DFT results

With r²SCAN+rVV10 with HSE06 band edges, we obtain for orthorhombic Pb₃O₄(100) deposited on cubic SrF₂(110), fit 3 a valence band step from SrF₂ to Pb₃O₄ of 3.86 eV and a conduction band step from SrF₂ to Pb₃O₄ of -3.47 eV.

With r²SCAN, we obtain for hexagonal NbRh₆W (P-6m2, #187) a lightness (L*) of 84, an a* (CIELAB colour) of 1, a CIELAB yellow-blue coordinate b* of -4 and a chroma in the CIE L*a*b* colour space of 4.

With r²SCAN, we obtain for cubic MgZn₂₃Zr₆ (Fm-3m, #225) an average Bader volume per Mg atom of 6.2 Å³, an average Bader volume per Zr atom of 15.5 Å³ and an average Bader volume per Zn atom of 16.3 Å³.

With r²SCAN, we obtain for tetragonal Br₂F₄Rb₂Rh (I4/mmm, #139) an electron eff. mass (ab plane) of 38 m_e.

Calculations on hexagonal Ga₃Si₃Y₁₀ (P-62m, #189) with r²SCAN yield a mean net atomic charge of Y from Bader analysis of 1.39 e, a mean net atomic charge of Ga from Bader analysis of -2.31 e and a mean net atomic charge of Si from Bader analysis of -2.32 e.

With r²SCAN, we obtain for orthorhombic AlRh₂Y₂Zn (Ibam, #72) an ε2^inter(0.5 eV) of 79, an ε2^inter(0.75 eV) of 55, an ε2^inter(1 eV) of 37, an ε2^inter(1.25 eV) of 33, an ε2^inter(1.5 eV) of 25 and an ε2^inter(2 eV) of 15.

With r²SCAN with HSE06 band edges, we obtain for chromium incorporated on the gallium sublattice (Cr(Ga)) in β-Ga₂O₃ (C2/m, #12) (most favourable growth environment for this defect, position 4i, (x, y, z) = (0.34, 0, 0.19)) an energy of defect formation with the Fermi level at the gap centre of -0.03 eV.

With r²SCAN+U, we obtain for monoclinic Fe₂MoO₄ (C2/m, #12) an average self-force constant of Fe of 230 N/m, an average self-force constant of Mo of 350 N/m and an average self-force constant of O of 197 N/m.

With DFT-LDA, we obtain for the (100) face of tetragonal Pb₄SSe₄Sn (I4/m, #87) (4.8 Å thin film) (remark: doubtful: it includes the strain energy of another functional's geometry) a surface energy per unit area of 0.59 J/m².

With MACE-MPA-0 (machine-learned potential), we obtain for Pt8Cu (I4/mmm) a softest optical mode frequency at q = 0 (negative if unstable) of 77.63 cm⁻¹.

With M06-SX, we obtain for trigonal AsSbZn (P3m1, #156) (biaxially strained by -4.5% in the (0001) plane) a calculated bandgap of 0.00 eV.

Calculations on rhombohedral AsI₃ (R-3, #148) with PBE+D3 (remark: it relaxed far from the starting structure) yield a mean atomic volume of 36.2 A^3/atom. Experimentally, it has a volume of 40.19 Å³/atom (diffraction).

With r²SCAN+SOC, we obtain for trigonal As₂Na₂Th (P-3m1, #164) an electron effective mass m* of 0.63 m_e.

With r²SCAN, we obtain for La2Pt3ZnGa4 (P-4m2) a lightness (L*) of 79, an a* (CIELAB colour) of -1, a CIELAB yellow-blue coordinate b* of 5 and a chroma in the CIE L*a*b* colour space of 5.

With r²SCAN with HSE06 band edges, we obtain for a vacancy on the germanium sublattice (V(Ge)) in monoclinic CaGe₄O₉ (C2, #5) (4c position, (x, y, z) = (0.22, 0.29, 0.32), growth chemical potentials minimizing the defect's E_form) (remark: further charges may be stable) a formation energy at the VBM for charge state +2 of 1.60 eV, a formation energy at the VBM for charge state +1 of 3.95 eV, a formation energy at the VBM for charge state 0 of 6.03 eV, a formation energy at the VBM for charge state -1 of 8.86 eV and a formation energy at the VBM for charge state -2 of 11.81 eV.

With r²SCAN, we obtain for hexagonal Al₆Cu₃Sr₂ (P-62m, #189) an absorption cross section per unit volume of a small sphere in water from 400 to 700 nm of 18 μm²/μm³ and an absorption cross section per unit volume of a small sphere in water from 700 to 1350 nm of 4.1 μm²/μm³.

Calculations on orthorhombic ordered Sr₀.₅Ca₀.₅ (Pmma, #51) with r²SCAN yield an unscreened Drude ħω_p of 1.46 eV, a smallest principal Drude plasma energy ħω_p of 1.26 eV, a lowest volume plasmon energy Ep of 4.42 eV, a photon-energy span of the clear window above the plasmon of 0.00 eV, a LSPR quality factor −ε′/ε″ (λ = 633 nm) of 0.72 and a solar absorptivity of the opaque material of 41 %.

With r²SCAN, we obtain for hexagonal Rh₂SrZn₃ (P6/mmm, #191) an unscreened Drude ħω_p of 3.01 eV, a smallest principal Drude plasma energy ħω_p of 2.60 eV, a lowest volume plasmon energy Ep of 6.08 eV, a LSPR quality factor −ε′/ε″ (λ = 633 nm) of 0.16, a solar absorptivity of the opaque material of 45 % and a luminous transmittance of a 10 nm thick film of 35 %.

Calculations on monoclinic PdSc₂Sn (P2₁/m, #11) with r²SCAN yield a stiffness matrix element C11 of 161 GPa, a stiffness matrix element C12 of 78.0 GPa, a stiffness matrix element C13 of 57.4 GPa, a stiffness matrix element C22 of 158 GPa, a stiffness matrix element C23 of 78.9 GPa and a stiffness matrix element C33 of 104 GPa.

Calculations on RbCuUTe3 (Cmcm) with r²SCAN+rVV10 shifted to the HSE06 gap yield a calculated energy difference ΔE (absorption onset minus band gap) of 0.43 eV, a direct optical absorption onset E_onset at 10 μm⁻¹ of 2.14 eV and a theoretical maximum power conversion efficiency of a 0.5 μm thick solar cell from direct absorption of 17.2 %.

With r²SCAN, we obtain for BaCa2F8 (C2/m) an E above hull of 87 meV/atom, a cohesive energy of 4.58 eV per atom and a density of 3.79 g/cm³.

Calculations on As on Se's site in TeSeO4 (Ima2) with r²SCAN, against HSE06's band edges yield an ionisation energy of the defect's deepest level with respect to the closer band edge of 0.99 eV and a depth of the impurity acceptor level above the top of the valence band of 0.99 eV.

With the study of a defect in HSE06 (with r²SCAN's lattice and size correction), we obtain for phosphorus incorporated on the titanium sublattice (P(Ti)) in monoclinic Ba₂O₈Ti₃ (C2/m, #12) an EA − E_VBM of the defect (HSE06) of 4.00 eV, a deepest defect transition level measured from the nearer of the VBM and CBM (HSE06) of 0.79 eV and a HSE06 depth of the P donor level below the CBM of 0.79 eV.

Calculations on rhombohedral Fe₉Nb₂Y (R-3m, #166) with r²SCAN yield an E_f of -0.01 eV per atom.

With r²SCAN, we obtain for triclinic Al₂MoO₆ (P1, #1) a mean atomic volume of 14.3 A^3/atom.

With r²SCAN+rVV10, we obtain for monoclinic Se₅SiY₅ (C2/m, #12) a density of 5.04 g/cm³, an energy above the convex hull of competing phases of -19 meV/atom, a cohesive energy of 5.62 eV per atom and an electronic DOS g(EF) of 0.20 per eV per atom.

Calculations on trigonal BiO₆SbTe (P-31c, #163) with r²SCAN shifted to the HSE06 gap + SOC yield a calculated energy difference ΔE (absorption onset minus band gap) of 0.27 eV, a direct optical absorption onset E_onset at 10 μm⁻¹ of 2.54 eV, a coefficient of direct absorption for 589 nm light of 0.53 per μm and a theoretical maximum power conversion efficiency of a 0.5 μm thick solar cell from direct absorption of 16.6 %.

With r²SCAN, we obtain for trigonal Ag₂GaInO₄ (P-3m1, #164) (at a temperature of 300 K) a lattice contribution to the thermal conductivity along a within one grain of size 100 nm of 7.8 W m-1 K-1, an intragrain lattice thermal conductivity along b for a grain size of 100 nm of 7.8 W m-1 K-1 and a κL along c in a single 100 nm grain of 9.0 W m-1 K-1.

Calculations on rhombohedral Br₉Cs₃Ho₂ (R-3c, #167) (at a temperature of 300 K) with r²SCAN+rVV10 yield a lattice contribution to the thermal conductivity along a within one grain of size 100 nm of 0.27 W m-1 K-1, an intragrain lattice thermal conductivity along b for a grain size of 100 nm of 0.27 W m-1 K-1 and a κL along c in a single 100 nm grain of 0.33 W m-1 K-1.

Calculations on monoclinic NaO₇P₂Y (P2₁, #4) with r²SCAN shifted to the HSE06 gap yield a refractive index in the long-wavelength limit of 1.57, a high-frequency dielectric constant of 2.48, a n at 589 nm of 1.59, a birefringence Δn at long wavelengths of 0.004, a refractive-index anisotropy at 589 nm of 0.004 and an Abbe coefficient of 73.

With r²SCAN, we obtain for V3Ga (Fm-3m) a magnetic moment of 0.00 μB/atom.

Calculations on amorphous Al32P23Si23B22 oxide with r²SCAN+rVV10 (remark: a learned potential made the glass) yield an electronic dielectric constant of 2.25 and a static dielectric constant of 4.65.